Computed values

With r2SCAN+rVV10, we obtain for triclinic C2 Er7 I12 N1 (#2) a density of states effective mass for electrons of 1.9 m0, a N_c at room temperature of 6.6e+19 cm⁻³, a gap to the next-higher conduction band of 0.14 eV, a hole mass of 8.6 m0, a valence band DOS mass of 6.1 m0 and a VB effective density of states at room temperature of 3.8e+20 cm⁻³.
Calculations on tetragonal Ag1 Ga1 S4 Zn2 (#121) with DFT-r2SCAN yield a linear pressure coefficient of E_g of 56.9 meV/GPa, a theoretical hydrostatic deformation potential of the gap (dE_g/dlnV) of -4.24 eV, a theoretical dE_g^dir/d ln V of -4.24 eV and a bulk modulus of elasticity of 74.6 GPa.
With r2SCAN+rVV10, we obtain for the ErMg(100) [Pm3̄m]/RbNdO₂(101̄4) [R3̄m] interface (remark: this method failed a lab check: work of separation) a work of separation of 1.70 J/m².
With DFT-r2SCAN, we obtain for tetragonal Au1 Nb14 Ta1 (#123) a real part of the dielectric constant at a wavelength of 633 nm of -12 and an optical dielectric constant (imaginary part, 633 nm) of 28.
Calculations on Al at the Sn position (Al_{Sn}) in tetragonal Au1 In1 Sn1 (#131) (substitution level 1/8) with r2SCAN+SOC (remark: doubtful) yield a substitution energy E_sub of -0.3 eV.
With MACE-MPA-0 (machine-learned potential), we obtain for hexagonal C3 Ga1 Hf4 (#194) a C44 of 120.3 GPa, a Poisson's ratio ν_H in the Hill approximation of 0.220, a polycrystalline longitudinal sound velocity of 5.385 km s⁻¹, an isotropic aggregate V_S of 3.228 km s⁻¹ and a θ_D from elastic constants of 436.7 K.
Calculations on cubic Br6 Pd1 Tl2 (#225) with DFT-PBEsol (remark: doubtful: the gap is so narrow that the bands may be inverted) yield a harmonic average of the effective mass of holes over crystal directions of 1.035 m0.
With DFT-r2SCAN, we obtain for rhombohedral C1 Ga1 W2 (#160) (+2.4% (0001) biaxial strain) a lowest Γ-point phonon frequency excluding acoustic modes (imaginary reported as negative) of 113.7 1/cm.
With r2SCAN+rVV10, we obtain for monoclinic Ce2 Mn1 Na3 Se6 (#12) a g(E_F) of 0.93 per eV per atom.
With r2SCAN+U, we obtain for triclinic Cr1 O11 P4 (#2) an average Bader charge of Cr of 1.62 e, an average Bader charge of P of 3.88 e and an average Bader charge of O of -1.56 e.
Calculations on monoclinic benzene (C6H6) (P21/c) (at 3 GPa) with non-SCC DFTB+LJ (tight binding) (remark: doubtful) yield an electron effective mass of 8.95 m0.
With DFT (LDA), we obtain for orthorhombic N1 Sn4 (#65) (remark: without LO-TO splitting) a top zone-centre optical mode of 186 1/cm.
With DFT-r2SCAN, we obtain for cubic Gd1 Hg1 (#221) an average volume per atom of 26 Å³/atom. In experiments on it, the volume is 25.72 Å³/atom (diffraction).
With r2SCAN with HSE06 band edges, we obtain for vanadium at the Ti position in tetragonal O5 S2 Sm2 Ti2 (#139) (remark: 4f levels left out) a (+/0) level relative to the valence band maximum of 0.60 eV, a (+/0) level's depth below the conduction band minimum of 1.37 eV, a (0/−) level relative to the valence band maximum of 1.22 eV and a (0/−) level's depth below the conduction band minimum of 0.76 eV.
With r2SCAN+rVV10 with HSE06 band edges, we obtain for the RbF(100) [Fm3̄m]/NaLuS₂(101̄4) [R3̄m] interface a band offset VBM(RbF) − VBM(NaLuS₂) of -4.67 eV and a band offset CBM(RbF) − CBM(NaLuS₂) of -0.179 eV.
Calculations on double perovskite Cs₂NaSmCl₆ with r2SCAN+rVV10 yield a density of states effective mass for electrons of 3.7 m0, a N_c at room temperature of 1.8e+20 cm⁻³, a gap to the next-higher conduction band of 0.00 eV, a hole mass of 2.5 m0, a valence band DOS mass of 9.1 m0 and a VB effective density of states at room temperature of 6.9e+20 cm⁻³.